DFT results

Within r2SCAN+U, Ti2VO5 (space group Cc) is found to have a formation energy of -3.02 eV per atom.

Within r2SCAN+rVV10, Te₂S (space group P3m1, no. 156) is found to have a crystallographic density D_x of 5.57 g/cm^3, an energy above the convex hull of competing phases of 77 meV atom⁻¹ and an atomization energy per atom of 2.62 eV per atom.

Within HSEsol+SOC, Be₂Zn₃Se₄Te (space group Imm2, no. 44) is found to have a calculated energy gap of 2.22 eV.

Within r2SCAN, the (10-11) surface of Ti5Si2C3 (space group R-3m) is found to have a surface energy γ of 2.33 J/m2.

Sr5In4Al (space group P4/mmm) was studied in r2SCAN, where its real part of the dielectric function at 633 nm equals -8.0 and its imaginary part of the relative permittivity at 633 nm equals 10.

Within r2SCAN, PtAg₄Sn (space group C2/m, no. 12) is found to have an avg. NN distance at the Pt site (12 neighbors) of 2.922 Å.

C7H4OCl2 (space group P21) was studied in r2SCAN+rVV10 shifted to the HSE06 gap, where its long-wavelength refractive index equals 1.86, its high-frequency relative permittivity equals 3.46, its refractive index n (λ = 589 nm) equals 1.93, its static electronic birefringence equals 0.478, its optical birefringence at 589 nm equals 0.562 and its Abbe number equals 15.

Within r2SCAN with HSE06 band edges, the As_Se defect in chalcopyrite AgAlSe₂ (in the growth that favours it most) is found to have a formation energy in the 0 charge state with the Fermi level at the valence band maximum of 0.97 eV and a formation energy in the -1 charge state with the Fermi level at the valence band maximum of 2.17 eV.

Within r2SCAN, ScMgAg2 (space group Fm-3m) is found to have a DOS at the Fermi level of 0.61 per eV per atom.

Within r2SCAN, CuMgSi4O10 (space group P4/ncc) is found to have a formation energy relative to the convex hull of 61 meV atom⁻¹, an atomization energy per atom of 5.99 eV per atom and a crystallographic density D_x of 3.18 g/cm^3.

The Au_Cu defect in CoCu₂Al₄ (space group C2/m, no. 12) (1 in 10) was studied in MACE-MPA-0 (machine-learned potential), where its energy of substitution equals -0.26 eV.

BaPd (space group Pnma, no. 62) was studied in r2SCAN (remark: metallic, and in good metals electrons carry most of the heat), where its bulk-to-shear modulus ratio equals 2.53, its longitudinal wave velocity equals 2.87 km s⁻¹, its speed of sound (transverse waves) equals 1.46 km s⁻¹, its Debye velocity equals 1.64 km s⁻¹, its Debye temperature equals 156 K and its glass limit of κ_lat equals 0.33 W/(m·K).

Within r2SCAN+U, calcium-ferrite-type CaCr₂O₄ is found to have a maximum integrated spin magnetization within an atomic sphere of 2.42 Bohr magnetons and an energy change from the most favourable altermagnetic order to the most favourable competing order of -4.3 meV per magnetic atom. In the lab, it shows an ordered moment of 2.88 μB (for Cr, 1.5 K, neutron powder diffraction).

Within r2SCAN, LiBiCu₂O₄ (space group P4/nmm, no. 129) is found to have an asymptotic Curie temperature of -181 K.

Na₃Ni₃IO₈ (space group R-3m, no. 166) was studied in r2SCAN+U, where its electric field gradient (EFG) V_zz at sodium nuclei equals -1.28 ×10²¹ V/m², its EFG asymmetry (Na) equals 0.31, its abs(C_Q) for Na equals 3.22 MHz, its highest Na NQR frequency equals 1.64 MHz, its electric field gradient (EFG) V_zz at nickel nuclei equals -11.5 ×10²¹ V/m² and its EFG asymmetry (Ni) equals 0.02.

Mg₂Au₂Bi (space group P4/mbm, no. 127) was studied in r2SCAN, where its reflectivity (450 nm) equals 74 %, its reflectivity (550 nm) equals 75 %, its reflectivity (633 nm) equals 72 % and its reflectivity (650 nm) equals 71 %.

Within r2SCAN+rVV10, Pm-3m CoAl(110) on R-3 Y6WO12(11-20) (remark: this method failed a lab check: work of separation) is found to have an ideal work of separation of 1.13 J/m2.

a-Ta₀.₅₂Ba₀.₁₉Ti₀.₁₇Ge₀.₁₂O₂.₀₇ was studied in r2SCAN+rVV10 (remark: a learned potential made the glass), where its harmonic phonon specific heat at 100 K equals 0.153 J/(g K), its harmonic phonon specific heat at 150 K equals 0.219 J/(g K), its harmonic phonon specific heat at 200 K equals 0.269 J/(g K), its harmonic phonon specific heat at 250 K equals 0.307 J/(g K), its harmonic phonon specific heat at 300 K equals 0.336 J/(g K) and its harmonic phonon specific heat at 400 K equals 0.375 J/(g K).

Within r2SCAN+rVV10 and PBEsol+U, Ba₂MnAs₂ (space group Ibam, no. 72) is found to have a high-frequency relative permittivity of 10.2, an ionic dielectric constant of 9.01, a n of 3.19, a birefringence magnitude of 0.398, an optical reflectivity at photon energies below E_g of 0.274 and an electronic polarizability α_e of 27.4 Å³ per formula unit.

Within r2SCAN+rVV10, C₁₂H₂₂N₆O₁₀ (space group P-1, no. 2) is found to have a formation energy relative to the convex hull of 449 meV atom⁻¹, an atomization energy per atom of 4.28 eV per atom and a crystallographic density D_x of 1.58 g/cm^3.

The Cd_Ti defect in a-Ti₀.₃₃₃₃O₀.₆₆₆₇ was studied in HSE06 (remark: this method failed its lab check; a learned potential made the glass; the carrier often lies away from the defect), where its σ of ε(0/-1) − E_VBM over sites equals 0.09 eV and its σ of ε(-1/-2) − E_VBM over sites equals 0.24 eV.

Within r2SCAN+rVV10, ZnAl2TeSe3 (space group P1) (at 300 K) is found to have a median mean free path of heat-carrying phonons of 110 nm, a median v_g (heat carriers) of 2.3 km s⁻¹ and a median phonon lifetime (heat-carrying modes) of 44 ps.

Hole carriers in Zn₂SeS (space group R3m, no. 160) was studied in HSE06 + spin-orbit coupling, where its peak relaxation-time-normalized power factor at 300 K equals 6.0 ×10¹⁰ W/(m K² s), its peak relaxation-time-normalized power factor at 600 K equals 20 ×10¹⁰ W/(m K² s) and its peak relaxation-time-normalized power factor at 900 K equals 40 ×10¹⁰ W/(m K² s).

Within r2SCAN, CaTaAsO₆ (space group P-31c, no. 163) (at 600 K) is found to have a cubic-to-harmonic force ratio in percent at classical thermal displacements of 18, a Γ_4ph as a percentage of Γ_total for heat-carrying phonons of 8 and a percentage contribution of tunneling to thermal conductivity of 16.

Within r2SCAN, Cu₃(PO₄)₂ (space group R3, no. 146) is found to have a distance between the nearest phosphorus and oxygen atoms of 1.47 Å and a distance between the nearest copper and oxygen atoms of 1.90 Å.

Within r2SCAN+rVV10, PrErH₂Cl₄ (space group P-6m2, no. 187) is found to have a cell volume per atom of 20.4 Å³ per atom.

Within r2SCAN, CePS (space group Pnma, no. 62) is found to have a Drude plasma frequency of 0.57 eV, a square root of the mean-square Fermi velocity of 1.37 ×10⁵ m/s, a ρ_0λ product of 305 ×10⁻¹⁶ Ω m², a lowest plasma frequency ω_p of 0.45 eV, a maximum Drude plasma frequency of 0.66 eV and a ρλ product along the best axis of 177 ×10⁻¹⁶ Ω m².

Within r2SCAN, a statistically disordered mixed crystal of Cu₂SiSe₁.₈₇₅S₁.₁₂₅ (space group Cc, no. 9) is found to have a ΔH_mix of 8.4 meV atom⁻¹, a symmetric Margules parameter W of 0.072 eV per shared site, a crystallographic density D_x of 4.84 g/cm^3 and a V/V_Vegard − 1 of -0.1 %.

Y5AlTe4 (space group I4/m) was studied in r2SCAN+rVV10, where its shear modulus G equals 36.0 GPa, its Young's modulus E equals 90.6 GPa, its Poisson's ratio ν equals 0.26, its crystallographic density D_x equals 5.65 g/cm^3, its modulus of hydrostatic compression equals 62.1 GPa and its universal anisotropy index A^U equals 1.5.

Within r2SCAN+rVV10 with HSE06 band edges, the Cl_S defect in 3R-WS₂ (site 3a at 0 0 0.42, in the growth that favours it most) is found to have a formation energy for E_F in the middle of the band gap of 1.26 eV.

HoYRu₂B₄ (space group Amm2, no. 38) was studied in r2SCAN, where its formation energy equals -0.42 eV per atom.

Within r2SCAN+rVV10, Sn₃AsTeSe (space group P2₁/m, no. 11) is found to have an occupied As 4p band centre relative to E_F of -3.22 eV, a tellurium 5s occupation number per atom of 1.8, an occupied Te 5s band centre relative to E_F of -11.36 eV, a tellurium 5p occupation number per atom of 4.3, an occupied Te 5p band centre relative to E_F of -2.88 eV and a selenium 4p occupation number per atom of 4.5.